First-principles data

When the boron vacancy in ScIn(BO₃)₂ in R3̄, no. 148 (in the growth environment that most promotes this defect) is calculated with r2SCAN with HSE06 band edges, the defect formation enthalpy with the Fermi energy at midgap is 4.32 eV.
When BaPbSO₆ in P312, no. 149 is calculated with WC, the V/N is 14.8 Å³ per atom.
We ran PET-OMat-S (machine-learned potential) on TaVSi₂As₂ in P4mm, no. 99 and found that its lowest zone-centre optic mode frequency (negative when imaginary) is 122.5 1/cm.
We ran GAM on substitutional sodium on the rhodium site in CsCl-type RhIn in Pm3̄m, no. 221 (substitution level 1/16) and found that its substitutional energy is 2.46 eV.
We ran r2SCAN on Co2Ir in C2/m and found that its net spin moment is 1.48 μB per atom.
When CuAu₂InO₆ in C2/c, no. 15 is calculated with HSE06 + spin-orbit coupling, the intrinsic Seebeck coefficient at 900 K is -448 uV/K.
We ran HSE06 on BaSr2Ti2O7 in I4/mmm and found that its computed direct gap Eg^dir is 3.54 eV and its computed electronic band gap Eg with SOC included is 3.35 eV.
When Ba₂RuIrSi₂ in P4̄m2, no. 115 is calculated with r2SCAN+rVV10, the net spin magnetisation including spin-orbit coupling is 0.77 μB per formula unit.
When CaLa₂ZrO₆ in R3, no. 146 (at a temperature of 300 K) is calculated with r2SCAN, the frequency ω at which the normalized cumulative κL reaches 50% is 46 1/cm and the frequency ω at which the normalized cumulative κL reaches 90% is 90 1/cm.
We ran r2SCAN on Cu₂ZnIn₂S₅ in Cm, no. 8 (remark: without LO-TO splitting) and found that its maximum zone-center phonon frequency (no LO-TO splitting) is 351 1/cm.
We ran r2SCAN on Na2SrOsO6 in P21/c and found that its V/N is 13.5 Å³ per atom.
We ran Boltzmann equation in r2SCAN+U on Cr2O3 in R-3c (temperature: 600) and found that its mean relative phonon linewidth at 600 K (BTE, r2SCAN+U) is 1.08 % and its proportion of κ_lat due to intermode phonon tunnelling at 600 K (Boltzmann transport, r²SCAN+U) is 1.49 %.
We ran r2SCAN+U on ZnMn₁₁O₁₆ in C222, no. 21 and found that its single-crystal elastic constant C44 is 58.3 GPa, its single-crystal elastic constant C55 is 96.4 GPa and its single-crystal elastic constant C66 is 55.0 GPa.
When substitutional phosphorus on the arsenic site in FeSi₄As₄ in P1, no. 1 (Wyckoff site 1a, (x, y, z) = (0.76, 0.66, 0.57), atomic chemical potentials minimizing the defect formation energy) is calculated with r2SCAN with HSE06 band edges, the defect formation enthalpy with the Fermi energy at midgap is -0.10 eV.
When Hf₂Ga in I4/mmm, no. 139 is calculated with PBEsol, the V/N is 19.3 Å³ per atom. When Hf2Ga (I4/mcm) is measured, the volume is 19.74 Å³/atom (diffraction).
When Cs₂VSeS₂ in C2/m, no. 12 is calculated with r2SCAN+rVV10, the energy above the convex hull is 6 meV/atom, the cohesive energy is 3.95 eV atom⁻¹ and the theoretical density is 3.75 g/cm^3.